First-principles data

When scheelite-type calcium molybdate (space group I4_1/a) is calculated with r²SCAN, the calculated bandgap energy is 3.77 eV. In the lab, it shows a band gap of 4.5 eV (tetragonal scheelite, single crystal, optical absorption).
When C12H6Cl2N4O5 (space group P-1) is calculated with HSE06, the calculated bandgap energy is 3.04 eV.
When SrNi2In2 (space group I4/mmm) is calculated with HSEsol, the calculated bandgap energy is 0.00 eV.
We ran GW (G₀W₀@r2SCAN) on tetragonal barium peroxide (start: r²SCAN) and found that its calculated bandgap energy is 4.74 eV.
When LiSmCu2P2 (space group P-3m1) is calculated with HSE06 (remark: 4f levels left out), the calculated bandgap energy is 0.00 eV.
We ran HSE06 on La3In5S12 (space group Ia-3d) and found that its calculated bandgap energy is 2.51 eV.
We ran HSE06 on Li6ZnO4 (space group P4_2/nmc) and found that its calculated bandgap energy is 5.50 eV.
We ran mTASK on PdTl2Br6 (space group Fm-3m) and found that its calculated bandgap energy is 1.36 eV.